{"compound": "trigonal Br2Lu2Si", "space_group": "P-3m1, No. 164", "method": "hybrid DFT (HSE06)", "calculated band gap Eg [eV]": 0.3}
{"compound": "orthorhombic BeSiN2", "space_group": "Pna21", "method": "evGW0", "calculated band gap Eg [eV]": 7.6}
{"compound": "rock-salt CaS", "system": "(111) plane strained biaxially by -0.8%", "method": "hybrid DFT (HSE06)", "calculated band gap Eg [eV]": 3.3, "expt.": "unstrained CaS (Fm-3m): band gap 4.4 eV (indirect)"}
{"compound": "elpasolite AlCs2F6K", "method": "DD-r²SCANH with spin-orbit coupling", "calculated band gap Eg [eV]": 12.6}
{"compound": "monoclinic ClNi3PSb2", "space_group": "C2, No. 5", "system": "uniaxial strain ∥ [001]: -2%", "method": "DFT (PBEsol)", "calculated band gap Eg [eV]": 0.0}
{"compound": "orthorhombic AlGdO3", "method": "hybrid DFT (HSE06)", "calculated band gap Eg [eV]": 6.9, "expt.": "optical gap 7.08 eV (host exciton energy)"}
{"compound": "antifluorite Na2Te", "system": "uniaxial strain ∥ [001]: -3%", "method": "GW (G₀W₀@PBE)", "calculated band gap Eg [eV]": 3.5}
{"compound": "cubic NNbSe", "space_group": "P213, No. 198", "method": "r²SCANh", "calculated band gap Eg [eV]": 1.7}
{"compound": "Fe2NiRh", "space_group": "I4/mmm", "method": "DFT (r2SCAN)", "calculated band gap Eg [eV]": 0.0}
{"compound": "cubic Nd2O7Ti2", "space_group": "Fd-3m, No. 227", "method": "hybrid DFT (HSE06)", "remark": "4f levels left out", "calculated band gap Eg [eV]": 4.5}
{"compound": "AgCuF4", "space_group": "P21/c", "method": "DFT (r2SCAN)", "calculated band gap Eg [eV]": 0.1}
{"compound": "monoclinic B2F2O3Sr", "space_group": "P21, No. 4", "method": "an optimally tuned hybrid with spin-orbit coupling", "calculated band gap Eg [eV]": 11.0}
{"compound": "monoclinic CuO2Tl3", "space_group": "C2/c, No. 15", "method": "DFT (r2SCAN)", "calculated band gap Eg [eV]": 0.5}
{"compound": "marcasite-type P2Ru", "space_group": "Pnnm, No. 58", "method": "hybrid DFT (HSE06)", "calculated band gap Eg [eV]": 1.2, "expt.": "optical gap 1.0 eV (ceramic, 298 K, approximate, sintered, diffuse reflectance)"}
{"compound": "rhombohedral I6LaNa3", "space_group": "R3, No. 146", "method": "hybrid DFT (HSE06)", "calculated band gap Eg [eV]": 4.4}
{"compound": "tetragonal OPb", "space_group": "P4/nmm, No. 129", "system": "freestanding sheet, 3 layers thick", "method": "DFT (LDA)", "calculated band gap Eg [eV]": 1.4, "expt.": "bulk OPb (α-OPb litharge, tetragonal, P4/nmm): band gap 1.92 eV"}
{"compound": "alpha-quartz O2Si", "system": "at 8 GPa", "method": "DFT (PBEsol)", "calculated band gap Eg [eV]": 6.3, "expt.": "O2Si (P3121) at ambient pressure: band gap 8.6 eV (XPS valence edge plus core-level electron energy loss onset)"}
{"compound": "BeTiO3", "space_group": "R-3c", "method": "hybrid DFT (HSE06)", "calculated band gap Eg [eV]": 4.1}
{"compound": "tetragonal AgO", "space_group": "P42/m, No. 84", "method": "DFT (r2SCAN)", "calculated band gap Eg [eV]": 0.0, "expt.": "AgO (monoclinic, P21/c): band gap 0.7 eV"}
{"compound": "orthorhombic Cl2Zn", "space_group": "Pna21, No. 33", "method": "hybrid DFT (HSE06)", "calculated band gap Eg [eV]": 5.5}
{"compound": "GeSi3", "space_group": "P-4m2", "system": "+1.5% shear strain between [110] and [001]", "method": "GFN1-xTB (tight binding)", "remark": "doubtful: the gap is so narrow that the bands may be crossed or inverted", "calculated band gap Eg [eV]": 0.1}
{"compound": "rhombohedral C2GeSi", "space_group": "R3m, No. 160", "method": "HSE06@PBE", "calculated band gap Eg [eV]": 1.1}
{"compound": "trigonal CoRh", "space_group": "P3m1, No. 156", "system": "(0001) plane strained biaxially by -1.2%", "method": "DFT (PBEsol)", "calculated band gap Eg [eV]": 0.0}
{"compound": "rock-salt IK", "method": "HSE06@PBE", "calculated band gap Eg [eV]": 4.9, "expt.": "band gap 6.3 eV (rocksalt, 80 K, direct, Γ15(3/2)-Γ1 interband threshold, optical absorption)"}